First-principles data

Cd3Hg3S2Te4 (space group P3m1); sX-LDA; calculated band-gap energy: 0.0 eV
NaY(PO4)F (space group C2/m); HSE; calculated band-gap energy: 7.5 eV
Pt3RhO5 (space group P2/m); r²SCAN; calculated band-gap energy: 0.0 eV
GaAlB2As4 (space group Amm2); r²SCAN; calculated band-gap energy: 0.9 eV
lithium metaborate (space group Cc); evGW0@r²SCAN; calculated band-gap energy: 8.6 eV; vs measured: LiBO2 (P21/c): optical gap 7.56 eV (vacuum-UV transmission cutoff)
In2AsSb (space group Pmn21); TASK; calculated band-gap energy: 0.2 eV; vs measured: InAs0.50Sb0.50 (alloy, zinc blende, F-43m): band gap 0.11 eV (film, 5 K, magneto-infrared transmission)
MgSnS3 (space group R-3); HSE06+D3(BJ); calculated band-gap energy: 2.4 eV
RbNaAg2Se2 (space group P-3m1); HSE; calculated band-gap energy: 1.0 eV
SrV3(BO3)4 (space group P1); HSE; calculated band-gap energy: 1.0 eV
LiCaRuGa3 (space group R3m), -0.75% biaxial strain in the (0001) plane; HISS+SOC; calculated band-gap energy: 0.0 eV
CsLiMnCl4 (space group P21/m); HSE; calculated band-gap energy: 5.5 eV
CuPSe (space group Pmn21); HISS; calculated band-gap energy: 0.0 eV
Sr6PdZn5 (space group Cmmm); r²SCAN; calculated band-gap energy: 0.0 eV
TaVO5 (space group C2/c), random solid solution; HSE; calculated band-gap energy: 3.0 eV
calcium hexafluoroplatinate(IV) (space group R-3); HSE; calculated band-gap energy: 5.0 eV
chalcostibite copper antimony disulphide (space group Pnma); RPBE; calculated band-gap energy: 0.8 eV; vs measured: band gap 1.5 eV (approximate)
Fr2NaVF6 (space group C2/m); HSE; calculated band-gap energy: 3.6 eV
Ba6Al4(B6O13)(B6O14)(BO3)2 (space group P-1), on the r2SCAN structure; an optimally tuned hybrid with spin-orbit coupling; calculated band-gap energy: 8.1 eV
2H-tantalum disulphide, uniaxial [11-20] strain of +3%, laterally clamped; BEEF-vdW; calculated band-gap energy: 0.0 eV
(001)-oriented RbBeF3 surface (space group P212121), 12.5 Å thick; HSEsol; calculated band-gap energy: 8.4 eV
MgScGa6 (space group P4/mmm); GGA-PBEsol; calculated band-gap energy: 0.0 eV
YPt2Ge2 (space group P4/nmm), at 3 GPa; HSE; calculated band-gap energy: 0.0 eV
LuRhAu2 (space group P4/mmm); HISS; calculated band-gap energy: 0.0 eV
BaZnGe (space group P63/mmc), biaxially strained by +2.4% in the (0001) plane, cell otherwise fixed; GGA-PBEsol; calculated band-gap energy: 0.0 eV
SrCaPt3Zn (space group R3m), +0.75% uniaxial strain along [1-100]; BEEF-vdW; calculated band-gap energy: 0.0 eV
HfSnSe4 (space group P2/m); HSE; calculated band-gap energy: 0.1 eV
monoclinic silicon monoarsenide; HSE06+D3(BJ); calculated band-gap energy: 1.2 eV; vs measured: band gap 1.45 eV (powder, diffuse reflectance)
K2Sc2SnSe6 (space group C2/m); HSE; calculated band-gap energy: 1.4 eV
AgCu3Al3 (space group I4mm); BLYP; calculated band-gap energy: 0.0 eV
LaSb3 (space group Pm-3m); r²SCAN+rVV10; calculated band-gap energy: 0.0 eV
Si2H7NS (space group Cc), ε_biax = +0.75% in the (001) plane; optB86b-vdW; calculated band-gap energy: 3.0 eV
HgSbAs (space group C2/m); HSE; calculated band-gap energy: 0.0 eV